a Pourbaix diagram (r2SCAN, with tabulated energies of ions and oxides) run on SrLaBi in I4/mmm, pH: 7 finished: energy above the Pourbaix hull at pH = 7 and E = 1.23 V = 5.85 eV/atom, fraction of non-O, non-H atoms dissolved or released as gas at pH 7 and 1.23 V = 67 %, volume ratio of oxygen-containing solid products to the parent phase at pH 7 and 1.23 V = 0.4